Simulation summary

We ran DFT-HSE06 on the potassium sodium magnesium hydride KNa2Mg2H7 (space group #139) and found that its calculated Eg is 4.38 eV.
When CaAg2Ga (space group R-3m) is calculated with DFT-HSE06, the calculated Eg is 0.00 eV.
When K3PaGe2Te6 (space group C2/m) is calculated with DFT-HSE06, the calculated Eg is 1.83 eV.
When Cu3NiO9P2 (space group #14) is calculated with r2SCAN+U, the calculated Eg is 1.97 eV.
When rock-salt ZrN (space group #225) (-1.5% biaxial strain in the (111) plane) is calculated with r2SCAN+D3(BJ), the calculated Eg is 0.00 eV. When unstrained ZrN (Fm-3m) is measured, the band gap is 0 eV (a metal, no gap).
When L12 Co3Ta (-1.5% uniaxial strain along [111]) is calculated with LAK, the calculated Eg is 0.00 eV.
When C6H2B2Cl2O4 (space group #2) is calculated with rVV10, the calculated Eg is 3.35 eV.
When the K-Hg compound K3Hg11 (space group #71) is calculated with DFT-r2SCAN, the calculated Eg is 0.00 eV.
We ran TASK on the sodium aluminum sulfide NaAlS2 (space group #160) and found that its calculated Eg is 4.09 eV.
When the zinc magnesium selenide ZnMgSe2 (space group #26) is calculated with DFT-PBEsol, the calculated Eg is 1.81 eV.
When Sb3AlSe2S2Te2 (space group #8) is calculated with HSE06+D3(BJ), the calculated Eg is 1.14 eV.
When Sr3BPO3 (space group #194) is calculated with r2SCANh, the calculated Eg is 3.08 eV.